Ca3Al2Si3O12 (Ia-3d, 160 atoms per cell, diffraction) | experimental | unit cell volume 1662 Å³, or 10.39 Å³ per atom
Rb2ReCl6 (Fm-3m, 36 atoms per cell, 290 K, powder X-ray diffraction) | experimental | unit cell volume 992.2 Å³, or 27.56 Å³ per atom
Ni2GeO4 (Fd-3m, 56 atoms per cell, 295 K, synchrotron powder XRD) | experimental | unit cell volume 556.3 Å³, or 9.93 Å³ per atom
C5H4Cl2Cu3N3 (P21/m, Z = 2, 293 K, diffraction) | experimental | unit cell volume 435.4 Å³, or 12.80 Å³ per atom
C6H6N5Br (P21, 36 atoms per cell, 298 K, diffraction) | experimental | unit cell volume 417.7 Å³, or 11.60 Å³ per atom
ZrV2 (C14, P63/mmc, Z = 4) | experimental | unit cell volume 209.9 Å³, or 17.49 Å³ per atom
C8H6CrO4 (P-1, Z = 2, 137 K, diffraction) | experimental | unit cell volume 442.8 Å³, or 11.65 Å³ per atom
HoVO4 (I41/a, 24 atoms per cell, powder, X-ray diffraction) | experimental | unit cell volume 282.6 Å³, or 11.77 Å³ per atom